Simulation summary

zirconia(001) (P42/nmc) deposited on indium oxide (100) (Ia-3), lattice match 2
functional: r²SCAN+rVV10
interface separation energy: 1.70 J/m^2
minimum interfacial distance: 2.15 angstrom
interfacial dipole energy: -0.511 eV

Ruddlesden–Popper Sr3Ti2O7 (space group I4/mmm)
functional: r²SCAN with spin–orbit coupling
hole-band spin splitting: 0.00 meV
spin-splitting coefficient αVB: 0.00 eV Å
spin-orbit-induced spin splitting in the conduction band: 0.00 meV
spin-splitting strength α in the conduction band: 0.00 eV Å

Y4N2S3 (space group Pnnm), Er at the Y position, Wyckoff site 4g, x = 0.21, y = 0.44, z = 0
functional: r²SCAN with HSE06 band edges
non-4f unpaired-electron count for net charge +3: 1
non-4f unpaired-electron count for net charge +2: 0.00
non-4f unpaired-electron count for net charge 0: 0.00

SrNiGe2 (space group Cmcm)
functional: r2SCAN meta-GGA
modulus of the nickel nuclear quadrupole coupling e²Qq/h: 10.4 MHz
highest-frequency Ni NQR line: 5.63 MHz

Na2GeMoN4 (space group I-4)
functional: HSE06 hybrid DFT
calculated Eg (direct): 3.178 eV
hole effective mass mh* harmonically averaged over directions: 2.043 m₀
G_Hill: 44.79 GPa
Hill-averaged Young's modulus: 113.4 GPa
c11: 147.0 GPa
c12: 33.93 GPa

xenotime YPO4
functional: evGW0 from r²SCAN
minimum vertical QP gap in eigenvalue-only self-consistent GW with fixed W (evGW0): 9.64 eV
experiment: optical gap = 8.55 eV (powder, 7 K, exciton peak in VUV luminescence excitation spectrum)

MnCrF5 (space group C2/c)
functional: r²SCAN+U
elastic modulus c11: 203 GPa
elastic modulus c12: 21.0 GPa
elastic modulus c13: 72.0 GPa
elastic modulus c22: 156 GPa
elastic modulus c23: 50.7 GPa
elastic modulus c33: 148 GPa

Ti2Ta3Ru (space group P63/mmc)
functional: r2SCAN meta-GGA
spectral reflectance R(λ) at 450 nm: 52 %
spectral reflectance R(λ) at 550 nm: 54 %
spectral reflectance R(λ) at 633 nm: 65 %
spectral reflectance R(λ) at 650 nm: 66 %